orthorhombic Os₈Y₃B₆ (Fmmm, #69) was studied in r2SCAN, where its mean Bader charge on yttrium atoms equals 1.76 e, its mean Bader charge on osmium atoms equals -0.46 e and its mean Bader charge on boron atoms equals -0.27 e.

tetragonal Bi₂EuO₄I (P4/mmm, #123) was studied in r2SCAN (remark: without LO-TO splitting), where its ω_max(Γ) equals 512 cm⁻¹.

Sc2GeTe4 (C2/m) was studied in vdW-DF3-opt2, where its net magnetization equals 0.00 μB per atom.

tetragonal Nb₂YbRb₂O₇ (I4/mmm, #139) was studied in r2SCAN, where its calculated fundamental gap including spin–orbit effects equals 0.00 eV.

rhombohedral Co₂Fe₅ (R3̄m, #166) was studied in r2SCAN, where its ΔHf equals -0.15 eV atom⁻¹.

Cu vacancy in La3CuO2S3 (Pnma) was studied in r2SCAN with HSE06 band edges (remark: further charges may be stable), where its trap level Et − Ev (0/-) equals 0.12 eV and its trap depth Ec − Et (0/-) equals 1.71 eV.

Within r2SCAN+rVV10, rhombohedral AgKB₂Br₈ (R3̄, #148) is found to have a ΔHf of -0.77 eV atom⁻¹.

Within r2SCAN, monoclinic Al₂AuCu₈ (C2/m, #12) is found to have an intraband plasma frequency of 6.92 eV, a Fermi-surface rms average of vF of 8.98 ×10⁵ m/s, a ρ0λ product of 9.74 ×10⁻¹⁶ Ω m², a minimum unscreened plasma frequency of 6.60 eV, a largest intraband plasma frequency of 7.25 eV and a ρ × λ (best axis) of 9.06 ×10⁻¹⁶ Ω m².

Within r2SCAN shifted to the HSE06 gap, orthorhombic HfCuKF₇ (Cmcm, #63) is found to have a long-wavelength limit of the optical refractive index n∞ of 1.49, a high-frequency dielectric constant of 2.23, a real refractive index (589 nm) of 1.50, a long-wavelength Δn of 0.036, a refractive-index anisotropy at 589 nm of 0.041 and an Abbe no. of 80.

Within r2SCAN, Y2CTe (R-3m) is found to have a wavelength of the dip in R(λ) of 440 nm and a dip reflectance of 23 %.

orthorhombic Ni₃Co (Pmma, #51) was studied in r2SCAN, where its max. atomic moment equals 2.05 μ_B, its saturation magnetic polarisation Js equals 1.13 T, its abs((N_↑ − N_↓)/(N_↑ + N_↓)) at EF equals 75 % and its energy by which FM order is favored over the best competing order equals 78 meV per magnetic atom. As measured, Co0.25Ni0.75 (alloy, Fm-3m) has a saturation moment per atom of 0.89 μB. As measured, Ni3Co (alloy, Fm-3m) has an ordered moment of 1.9 μB (for Co, neutron diffuse scattering).

Within r2SCAN, juangodoyite Na2Cu(CO3)2 (P21/c) is found to have an average volume per atom of 11.5 Å³ per atom. As measured, it has a volume of 11.61 Å³/atom (diffraction).